Calculations on monoclinic AcN2O6Br in No. 15 with r2SCAN yield a field gradient Vzz (Br) of 17.0 ×10²¹ V/m², a field gradient's asymmetry (Br) of 0.03, a quadrupole coupling size (Br) of 127 MHz and a highest NQR line (Br) of 63.3 MHz.

With r2SCAN, we obtain for Ca2Cu3AgSn4 in P-4m2 a field gradient Vzz (Ca) of 1.00 ×10²¹ V/m², a field gradient's asymmetry (Ca) of 0.01, a quadrupole coupling size (Ca) of 0.991 MHz, a highest NQR line (Ca) of 0.212 MHz, a field gradient Vzz (Ag) of -0.68 ×10²¹ V/m² and a field gradient's asymmetry (Ag) of 0.00.

With HSE06, we obtain for a N_O center in monoclinic SrSn2Cl6·5H2O in No. 15 (8f lattice site located at 0.18, 0.07, 0.32) a transition level above valence band (+1/-1) of 1.72 eV and a transition level below conduction band (+1/-1) of 3.11 eV.

Calculations on V2CoRhGe2 in Pm with r2SCAN yield a distance to the next valence band of 0.01 eV.

Calculations on tetragonal Zn4Ba2GeSi3 in No. 115 with r2SCAN yield an electrons per atom (filled shells, Ba 5p) of 6.0, a band centre from the Fermi level (filled shells, Ba 5p) of -13.36 eV, an electrons per atom (filled shells, Zn 3d) of 10, a band centre from the Fermi level (filled shells, Zn 3d) of -7.50 eV, an electrons per atom (filled shells, Ge 4s) of 1.7 and a band centre from the Fermi level (filled shells, Ge 4s) of -8.22 eV.

Calculations on cubic ordered MgTe0.75Se0.25 in No. 215 with r2SCAN+rVV10 with the gap of HSE06, with independent particles yield a highest principal long-wave refractive index of 2.23 and an energy of the single oscillator that stands for its dispersion of 6.1 eV.

Calculations on ScGa3N4 in P-43m (on the lattice of ScAl3N4) with WC yield a computed smallest direct gap of 2.833 eV.

Calculations on trigonal SnS2 (0001)/tetragonal MgAs4 (100) with r2SCAN+rVV10 with HSE06 band edges yield a valence offset (film less substrate) of -1.51 eV and a conduction offset (film less substrate) of -0.627 eV.

Calculations on cubic FeMg2H6 in No. 225 with r2SCAN yield a formation energy of -0.32 eV per atom. As measured, FeMg2H6 (Fm-3m) has a formation enthalpy of -232.2 kJ/mol.

With r2SCAN+U, we obtain for BiCrO3 in P21/c a volume of 12.5 Å³ per atom. As measured, BiCrO3 (C2/c) has a volume of 11.77 Å³/atom (50 K, diffraction).

Calculations on triclinic Sb3SeS3 in No. 2 with r2SCAN+rVV10 yield a nearest neighbours (Sb–S) of 2.46 Å and a nearest neighbours (Sb–Se) of 2.59 Å.

With r2SCAN, we obtain for tetragonal ordered TaW0.2Mo0.8 in No. 123 a plasma frequency of 7.24 eV, a rms Fermi velocity of 7.47 ×10⁵ m/s, a resistivity times mean free path of 7.87 ×10⁻¹⁶ Ω m², a lowest plasma frequency of 6.03 eV, a highest plasma frequency of 7.77 eV and a resistivity times mean free path along best axis of 6.86 ×10⁻¹⁶ Ω m².

Calculations on orthorhombic C2H2N2S2 in No. 61 (3 GPa) with r2SCAN+D3(BJ)-ATM (remark: doubtful: the cells may differ in a second way, such as a distortion that only some of them made, so their differences needn't come from the stated change) yield a computed band gap of 2.94 eV.

Calculations on orthorhombic PdRb2F3Cl in No. 38 with LDA (remark: doubtful: it includes the strain energy of another functional's geometry) yield a formation energy of -2.11 eV per atom.

Calculations on KNiPS4 in P42/mnm with r2SCAN+rVV10 and r2SCAN yield an electron Frohlich coupling of 1.58, an electron polaron binding of 43 meV, an electron polaron mass of 1.3 m_e, a hole Frohlich coupling of 3.96 and a hole polaron binding of 111 meV.

Calculations on monoclinic ordered Ge0.4375Si0.5625 in No. 6 with r2SCAN yield a hole Frohlich coupling of 0.002, a hole polaron binding of 0.032 meV, a hole polaron mass of 0.19 m_e and a mean longitudinal polar phonon of 17 meV.

With r2SCAN, we obtain for SbScF6 in R-3 a formation energy of -3.27 eV per atom.

Calculations on trigonal TcY2Ba3O9 in No. 164 with r2SCAN yield a states at the Fermi level per eV per atom of its element (Ba 5d) of 0.033, a states at the Fermi level per eV per atom of its element (Y 4d) of 0.034, a states at the Fermi level per eV per atom of its element (Tc 4d) of 1.14 and a states at the Fermi level per eV per atom of its element (O 2p) of 0.091.

Calculations on monoclinic CoCr3NbTa in No. 10 (superlattice, 1/1 stacking) with AM05 yield a density of states within about 0.4 eV of the Fermi level of 1.331 states/eV per atom, a spin polarisation near the Fermi level of -0.34 % and a largest spin moment on one atom of 0.169 μB.

Calculations on KNaPb2Br6 in R3 (+2.4% uniaxial strain along [1-100]) with r2SCAN yield a lowest optical phonon at the zone centre (negative if imaginary) of 39.40 cm⁻¹, a mean electronic relative permittivity of 3.794 and a long-wavelength refractive index (mean over directions) of 1.948.

Calculations on W2Mo9 in C2/m with r2SCAN yield a computed band gap with spin-orbit coupling of 0.00 eV.

Calculations on monoclinic Al2MgTeS6 in No. 15 with r2SCAN yield a bulk modulus of 54 GPa.

With r2SCAN, we obtain for the (101) surface plane of orthorhombic AuLa2 in No. 62 (top layer a half-occupied layer of La, then Au) a work function of 2.91 eV.

With r2SCAN, we obtain for hexagonal RuMgLa in No. 189 a unscreened plasma energy of free electrons of 2.75 eV, a least unscreened plasma energy over polarisations of 2.31 eV, a lowest plasmon of 12.10 eV, a plasmonic quality −ε1/ε2 at 633 nm of 0.24, a sunlight absorbed by an opaque piece of 37 % and a daylight through a 10 nm film of 18 %.